monoclinic AsS₂Sb₂ (C2/m), As 3d core level, reference: arsenic, in space group 166; r2SCAN meta-GGA; binding energy from the valence band top 40.89 eV; binding energy shift -0.81 eV; initial state part of the shift -0.90 eV; screening part of the shift 0.09 eV
BaCu₂O₂(001)/CaS(100) interface; r2SCAN+rVV10; work of separation 1.45 J/m²; shortest distance across 2.18 Å; interface dipole -1.22 eV
SmCuP2 (I4/mmm); HSE06 hybrid DFT; undoped conductivity over relaxation time (a, 300 K) 880 ×10¹⁸ per Ω m s; undoped conductivity over relaxation time (a, 600 K) 870 ×10¹⁸ per Ω m s; undoped conductivity over relaxation time (a, 900 K) 840 ×10¹⁸ per Ω m s; undoped conductivity over relaxation time (c, 300 K) 33 ×10¹⁸ per Ω m s; undoped conductivity over relaxation time (c, 600 K) 33 ×10¹⁸ per Ω m s; undoped conductivity over relaxation time (c, 900 K) 33 ×10¹⁸ per Ω m s
monoclinic Cl₈Pb₂Ru (C2/m); r2SCAN+rVV10 shifted to the HSE06 gap; refractive index at long wavelengths 2.19; electronic permittivity 4.78; refractive index at 589 nm 2.19; birefringence at long wavelengths 0.179; birefringence at 589 nm 0.464; onset of direct absorption at 1 per μm 1.90 eV
orthorhombic AtH₄N (Imm2); LDA+SOC; calculated smallest direct gap 1.980 eV
cubic AlNiTcTi (F4̄3m), in the unit cell of TiTcPtAl; HSE06 hybrid DFT; net magnetic moment 0.00 μB/atom
La5Y3P8 (R-3m); r2SCAN+rVV10; electrons per atom (filled shells, La 5d) 2.0; electrons per atom (filled shells, La 4f) 0.2; band centre from the Fermi level (filled shells, La 4f) -1.28 eV; electrons per atom (filled shells, Y 4d) 1.8; electrons per atom (filled shells, P 3p) 4.0; band centre from the Fermi level (filled shells, P 3p) -1.72 eV
monoclinic Cr₂P₄O₁₃ (chromium(III) tetraphosphate) (P2₁/c), at 300 kelvin; r2SCAN+U; cubic forces at classical thermal displacements percent of harmonic 13; four phonon percent of heat carrying phonons scattering 27; tunnelling percent of conductivity 24
orthorhombic Al₂GaGe₂PtSc₃ (Amm2); r2SCAN meta-GGA; electrons per atom (filled shells, Ge 4p) 3.2; band centre from the Fermi level (filled shells, Ge 4p) -3.62 eV
tetragonal Pb₂Pd (I4/mcm); HSE06 hybrid DFT; volume 23.5 Å³/atom; vs expt.: volume 22.95 Å³/atom (diffraction)
Co2Te2BrCl (Pmm2); r2SCAN+rVV10; states at the Fermi level per eV per atom of its element (Co 3d) 0.29; states at the Fermi level per eV per atom of its element (Te 5s) 0.005; states at the Fermi level per eV per atom of its element (Te 5p) 0.079; states at the Fermi level per eV per atom of its element (Br 4p) 0.10; states at the Fermi level per eV per atom of its element (Cl 3p) 0.078
tetragonal Mn₃O₄ (manganese(II,III) oxide) (I4₁/amd); RPBE, Reuss's bound, as under hydrostatic pressure; bulk modulus 90 GPa; vs expt.: bulk modulus 137.4 GPa